Crystal; Space group; Case; Functional; Atomic volume [Å³ per atom]; lab value
RaBi2Te4; Pnma; -; r2SCAN+rVV10; 37.7; -
ordered Cd0.25Zn0.75Se0.5S0.25Te0.25; Cm, monoclinic; -; rev-vdW-DF2; 25.4; -
Nd6CO7; P312; -; r2SCAN meta-GGA; 17.5; -
Zr4Rh3Au; Imm2, orthorhombic; -; r2SCAN meta-GGA; 18.7; -
Ba3HfZr2O9; P-3m1, trigonal; -; DFT-LDA; 14.2; -
Tm3Mg2Al2; Cmmm, orthorhombic; -; r2SCAN meta-GGA; 23.8; -
MnFe2; C2/m, monoclinic; -; r2SCAN meta-GGA; 12.3; -
Cr23C6; Fm-3m, cubic; -; revPBE; 10.2; volume 10.41 Å³/atom (diffraction)
Zn2ZrON2; P63mc, hexagonal; -; r2SCAN meta-GGA; 13.0; -
YLu; P-3m1, trigonal; superlattice period 2 + 2; GGA-PBEsol; 29.4; -
Ba3Te; R-3m, rhombohedral; -; r2SCAN+rVV10; 58.3; -
La2SiBr2; P-3m1; -; vdW-DF-C09; 31.6; -
Ta2TeSe2; P21/m; -; r2SCAN meta-GGA; 22.0; -
Hg4SiS6; Cc, monoclinic; -; r2SCAN meta-GGA; 23.9; volume 22.96 Å³/atom (diffraction)
Ba3V1.5As0.5O8; R-3m; random alloy; r2SCAN meta-GGA; 15.9; -
Bi3Rh3O11; Pn-3, cubic; -; r2SCAN meta-GGA; 11.9; -